Calculated properties

## Hf<sub>6</sub>C<sub>4</sub>P (Cmcm)
r2SCAN results
electric field gradient V<sub>zz</sub> at P: -3.53 ×10²¹ V/m²
phosphorus electric field gradient (EFG) asymmetry parameter: 0.80

## full-Heusler ZrNi<sub>2</sub>Sn
PBEsol results
electron-phonon resistivity at 300 K: 57.9 uOhm cm

## Ba<sub>4</sub>SrCa<sub>4</sub> (100) (I4/mmm), terminated by Ba over 2 Ca
r2SCAN results
Δz of surface Ba (positive away from the slab center): 0.24 angstrom

## ZnSnBi2 (I-42d), (001) surface, ending in Sn (out of ZnSn) over 2 Bi
r2SCAN+rVV10 results
work function φ: 4.51 eV

## non-crystalline (HfO<sub>2</sub>)<sub>0.582</sub>(La<sub>2</sub>O<sub>3</sub>)<sub>0.262</sub>(Sc<sub>2</sub>O<sub>3</sub>)<sub>0.156</sub>
r2SCAN+rVV10 results
remark: a learned potential made the glass; this method failed its lab check; its conductivities tend to be low
Allen–Feldman thermal conductivity κ<sub>AF</sub> at T = 100 K: 0.398 W/mK
Allen–Feldman thermal conductivity κ<sub>AF</sub> at T = 150 K: 0.544 W/mK
Allen–Feldman thermal conductivity κ<sub>AF</sub> at T = 200 K: 0.648 W/mK
Allen–Feldman thermal conductivity κ<sub>AF</sub> at T = 250 K: 0.721 W/mK
Allen–Feldman thermal conductivity κ<sub>AF</sub> at T = 400 K: 0.831 W/mK
Allen–Feldman thermal conductivity κ<sub>AF</sub> at T = 500 K: 0.864 W/mK

## Ga<sub>2</sub>AsSb(110)/Al interface
r2SCAN with HSE06 band edges results
remark: this method failed a lab check: a barrier's change between two contacts on one III–V crystal; this method failed a lab check: a barrier's change between two nitrides or other such compounds on Si or Ge
n-SBH: 0.19 eV
p-SBH: 0.22 eV

## TiFeSn (Pnma)
r2SCAN with spin–orbit coupling results
magnetocrystalline anisotropy constant: 0.81 MJ/m³
magnetic anisotropy ΔE: 0.25 meV per magnetic atom

## Ta<sub>2</sub>V<sub>3</sub>B<sub>12</sub> (C2/m)
r2SCAN results
volumetric mass density: 7.74 g/cm³
energy relative to competing phases: 68 meV atom⁻¹
atomization energy per atom: 6.76 eV per atom
DOS at E<sub>F</sub>: 0.32 per eV per atom

## Cs<sub>6</sub>OS<sub>2</sub> (P-3m1)
optPBE-vdW results
bulk modulus B<sub>0</sub>: 18 GPa

## LaHfGe (I4/mmm)
r2SCAN results
La local moment: 0.30 Bohr magnetons
Hf local moment: 0.46 Bohr magnetons
Ge local moment: -0.04 Bohr magnetons

## LiLuNiSn (F-43m), +1% biaxial strain in the (001) plane
HSE06 results
calculated minimum vertical band gap: 1.038 eV
strain energy E<sub>s</sub>: 1.808 meV atom⁻¹
avg. in-plane stress (+ = tension): 1.711 GPa

## Ba<sub>2</sub>Ag<sub>3</sub>ZnSn<sub>4</sub> (P-4m2)
r2SCAN results
CIELAB lightness: 73
redness (a*): -3
yellowness (b*): -4
C* (CIELAB color): 5

## TlCaCo<sub>2</sub>Cl<sub>8</sub> (P-1)
r2SCAN+U+rVV10 results
energy above the ground-state hull: 129 meV atom⁻¹
volumetric mass density: 3.46 g/cm³
formation energy per atom including spin-orbit coupling: -1.312 eV per atom

## MnNpBr5 (C2/c)
r2SCAN+U+rVV10 results
saturation magnetic polarisation J<sub>s</sub>: 0.42 T

## Ti<sub>4</sub>GeC<sub>2</sub>Bi (11-20) (P-6m2), 7.9-Å-thick slab
r2SCAN+SOC results
remark: doubtful: it includes the strain energy of another functional's geometry
surface formation energy: 1.72 J/m^2

## AgGaO<sub>2</sub> (R3m)
r2SCAN results
mean ε<sub>∞</sub>: 5.58

## Cu2InGaO4 (P-3m1)
r2SCAN results
wavenumber ν̃ of the most intense IR line: 399 cm⁻¹
IR intensity of the most intense mode: 1432 km/mol
total IR intensity: 3849 km/mol
highest polar LO phonon frequency: 734 cm⁻¹

## AlN, Ca<sub>Al</sub>-O<sub>N</sub> pair
r2SCAN results
lowest total energy found for defects 3.08 Å apart minus that of the nearest pair in the 0 charge state: 1.10 eV
lowest total energy found for defects 3.64 Å apart minus that of the nearest pair in the 0 charge state: 1.04 eV
lowest total energy found for defects 4.37 Å apart minus that of the nearest pair in the 0 charge state: 0.98 eV

## ScCu<sub>3</sub>Ga<sub>2</sub> (P6<sub>3</sub>/mmc)
r2SCAN results
R(450 nm): 57 %
R(550 nm): 59 %
R(633 nm): 60 %
R(650 nm): 61 %

## non-crystalline (In<sub>2</sub>O<sub>3</sub>)<sub>0.67</sub>(Ga<sub>2</sub>O<sub>3</sub>)<sub>0.217</sub>(SnO<sub>2</sub>)<sub>0.113</sub>
r2SCAN+rVV10 results
remark: a learned potential made the glass
Cahill-Watson-Pohl minimum thermal conductivity at T = 300 K: 0.91 W/mK
Cahill-Pohl minimum thermal conductivity at high temperature: 1.0 W/mK
longitudinal sound velocity: 5.06 km s⁻¹
transverse sound speed c<sub>T</sub>: 2.52 km s⁻¹

## LaZn<sub>3</sub>P<sub>3</sub> (Pnma)
HSE06 results
calculated electronic band gap: 0.55 eV
experimental value: LaZn3P3 (hexagonal ScAl3C3-type, P63/mmc): band gap = 0.4 eV (powder, UV-Vis diffuse reflectance)

## BaAg2Ge2, (100) film, about 9 Å thick, with Au for the outermost Ag
r2SCAN results
remark: doubtful
electronic density of states near the Fermi level (within about 0.2 eV): 0.473 states/eV per atom

## CuIrO<sub>4</sub> (Cmmm)
r2SCAN results
modulus of rigidity (G): 82 GPa
tensile modulus: 217 GPa

## Zr<sub>2</sub>PdN (R3m), fixed Ti<sub>2</sub>PdN cell
BLYP results
calculated electronic band gap: 0.00 eV